## S₂Se₃TeZn₆ (P1), under uniaxial strain of +1.5% in the [001] direction, other dimensions fixed
PBEsol results
remark: doubtful
ε∞ (isotropic average): 7.362
directionally averaged long-wavelength refractive index: 2.713

## BiCaO₃ (R3)
N12 results
ε∞ (isotropic average): 5.058
directionally averaged long-wavelength refractive index: 2.249
signed birefringence (nε − nω): -0.004

## MgZrIrAl (F-43m)
EV93 results
ε∞ (isotropic average): 18.80
directionally averaged long-wavelength refractive index: 4.336
signed birefringence (nε − nω): 0.000

## KNaSb2O4 (C2)
PBEsol+D3(BJ) results
ε∞ (isotropic average): 3.802
directionally averaged long-wavelength refractive index: 1.950

## LuC₃O₆H₃ (R3m)
HLE16 results
ε∞ (isotropic average): 2.699
directionally averaged long-wavelength refractive index: 1.643
signed birefringence (nε − nω): -0.022

## Al₂S₅SeZn₃ (R3), under biaxial strain of -0.5% in the (0001) plane
EV93 results
ε∞ (isotropic average): 5.034
directionally averaged long-wavelength refractive index: 2.244
signed birefringence (nε − nω): 0.019

## BeTe₄Zn₃ (P4̄m2)
r2SCAN+D3(BJ)-ATM results
ε∞ (isotropic average): 7.586
directionally averaged long-wavelength refractive index: 2.754
signed birefringence (nε − nω): 0.006

## ordered AlP₀.₂₅As₀.₅Sb₀.₂₅ (R3m)
PBEsol results
remark: doubtful
ε∞ (isotropic average): 10.03
directionally averaged long-wavelength refractive index: 3.167

## BaO₃Sn (Cmcm)
r²SCAN results
ε∞ (isotropic average): 4.246
directionally averaged long-wavelength refractive index: 2.061
measured: BaO3Sn (cubic perovskite, Pm-3m): electronic permittivity 4.3 (single crystal, 300 K, spectroscopic ellipsometry), refractive index 2.2 (single crystal, at 400 nm)

## AgBaS₂SeY (Cmcm)
r2SCAN+D3(BJ)-ATM results
ε∞ (isotropic average): 5.943
directionally averaged long-wavelength refractive index: 2.438

## Ga₂MgSe₃Te (P1)
PBEsol results
ε∞ (isotropic average): 7.493
directionally averaged long-wavelength refractive index: 2.737

## Br₂Cl₄Rb₂Se (I4/mmm)
PBEsol results
ε∞ (isotropic average): 3.951
directionally averaged long-wavelength refractive index: 1.988
signed birefringence (nε − nω): 0.139

## MgCdZnTeSe2 (C2)
r²SCAN results
ε∞ (isotropic average): 6.017
directionally averaged long-wavelength refractive index: 2.453

## Mg2Cd3SeS4 (Cm)
r²SCAN results
ε∞ (isotropic average): 4.813
directionally averaged long-wavelength refractive index: 2.194

## K4CaSnSe2Te2 (Pm), on the lattice of K4SnPbSe2Te2
PBEsol results
remark: doubtful
ε∞ (isotropic average): 4.636
directionally averaged long-wavelength refractive index: 2.153

## BrNTh (P4/nmm)
PBEsol results
remark: doubtful: it relaxed to a cell whose proportions differ from the given one's by over 8%
ε∞ (isotropic average): 6.582
directionally averaged long-wavelength refractive index: 2.566
signed birefringence (nε − nω): -0.163